Task: estimate the r2SCAN result for Fe8Hf3V (R3m, no. 160).
Answer: hull distance 42 meV/atom, cohesive energy 5.27 eV per atom, DOS at EF 0.68 per eV per atom, bare electronic specific heat coefficient γ 19.3 mJ/(mol K²), mass per unit volume 10.16 g/cm3 and heat of formation with spin-orbit effects included -0.185 eV per atom

Task: estimate the r2SCAN result for TiMo2Ga2 (P4/mbm).
Answer: hull distance 75 meV/atom, cohesive energy 4.60 eV per atom, DOS at EF 0.37 per eV per atom, bare electronic specific heat coefficient γ 4.30 mJ/(mol K²) and mass per unit volume 8.22 g/cm3

Q: What does r2SCAN give for Al2CuIr2MnTi2 (P-4m2, no. 115)?
A: The hull distance is 0.0 meV/atom, the cohesive energy is 5.50 eV per atom, the DOS at EF is 0.28 per eV per atom, the bare electronic specific heat coefficient γ is 5.36 mJ/(mol K²), the mass per unit volume is 9.98 g/cm3 and the heat of formation with spin-orbit effects included is -0.756 eV per atom.

Q: What does r2SCAN give for ZrRh2Ir (P4/mmm)?
A: The hull distance is 2 meV/atom, the cohesive energy is 6.69 eV per atom, the DOS at EF is 0.73 per eV per atom, the bare electronic specific heat coefficient γ is 6.92 mJ/(mol K²), the mass per unit volume is 13.3 g/cm3 and the heat of formation with spin-orbit effects included is -0.758 eV per atom.

Q: What does PBEsol+DMFT give for a two-dimensional (2D) nanosheet of CoMnS2 (P-4m2, no. 115) (2 layers thick)?
A: The γel is 12.372 mJ/(mol K²).

Q: What does r2SCAN+rVV10 give for Sr2Pt4InBi3 (P-4m2)?
A: The hull distance is 68 meV/atom, the cohesive energy is 4.50 eV per atom, the DOS at EF is 0.50 per eV per atom, the bare electronic specific heat coefficient γ is 11.9 mJ/(mol K²), the mass per unit volume is 11.45 g/cm3 and the heat of formation with spin-orbit effects included is -0.554 eV per atom.

Task: estimate the r2SCAN result for Al4C6HfZr2 (R-3m, no. 166).
Answer: hull distance 29 meV/atom, cohesive energy 6.58 eV per atom, DOS at EF 0.14 per eV per atom, bare electronic specific heat coefficient γ 4.4 mJ/(mol K²), mass per unit volume 5.72 g/cm3 and heat of formation with spin-orbit effects included -0.593 eV per atom

Q: What does r2SCAN, quasi-harmonic to first order, at constant pressure, with the electrons' part, if any give for Sc5GeS5 (C2/m)?
A: The CP (r²SCAN, T = 300 K) is 253 J/(mol K).

Task: estimate the r2SCAN result for AgAl6 (R-3, no. 148).
Answer: hull distance 45 meV/atom, cohesive energy 3.46 eV per atom, DOS at EF 0.34 per eV per atom, bare electronic specific heat coefficient γ 5.53 mJ/(mol K²) and mass per unit volume 3.94 g/cm3

Task: estimate the r2SCAN result for Ru2YZn20 (Fd-3m, no. 227).
Answer: hull distance 8 meV/atom, cohesive energy 2.21 eV per atom, DOS at EF 0.30 per eV per atom, bare electronic specific heat coefficient γ 16.3 mJ/(mol K²) and mass per unit volume 7.64 g/cm3
Measurements on it find a Sommerfeld coefficient of 34 mJ/(mol K²) (at a low temperature, by heat capacity, on a single crystal).

Task: estimate the r2SCAN result for PdSnY (P-62m, no. 189).
Answer: hull distance 5 meV/atom, cohesive energy 4.81 eV per atom, DOS at EF 0.33 per eV per atom, bare electronic specific heat coefficient γ 2.34 mJ/(mol K²), mass per unit volume 8.00 g/cm3 and heat of formation with spin-orbit effects included -0.981 eV per atom

Task: estimate the r2SCAN result for Ba2Pd3 (Cmce, no. 64).
Answer: hull distance 0.0 meV/atom, cohesive energy 3.90 eV per atom, DOS at EF 0.22 per eV per atom, bare electronic specific heat coefficient γ 2.60 mJ/(mol K²) and mass per unit volume 7.75 g/cm3

Q: What does r2SCAN give for Sr2Rh2Sn (C2/c)?
A: The hull distance is 0.0 meV/atom, the cohesive energy is 4.12 eV per atom, the DOS at EF is 0.45 per eV per atom, the bare electronic specific heat coefficient γ is 5.35 mJ/(mol K²), the mass per unit volume is 6.76 g/cm3 and the heat of formation with spin-orbit effects included is -0.573 eV per atom.

Task: estimate the r2SCAN+rVV10 result for Ba2OI2 (Ibam).
Answer: heat capacity at constant volume (50 K) 68.5 J/(mol K), heat capacity at constant volume (100 K) 95.5 J/(mol K), heat capacity at constant volume (200 K) 113.5 J/(mol K), heat capacity at constant volume (298 K) 119.0 J/(mol K), heat capacity at constant volume (600 K) 123.0 J/(mol K) and heat capacity at constant volume (1000 K) 124.0 J/(mol K)

Q: What does PBEsol+DMFT give for HfMoTaW (P4mm, no. 99)?
A: The γel is 11.864 mJ/(mol K²).

Task: estimate the r2SCAN result for CrO6PtY (P-31c, no. 163).
Answer: hull distance 146 meV/atom, cohesive energy 5.36 eV per atom, DOS at EF 0.40 per eV per atom, bare electronic specific heat coefficient γ 8.37 mJ/(mol K²), mass per unit volume 6.69 g/cm3 and heat of formation with spin-orbit effects included -2.002 eV per atom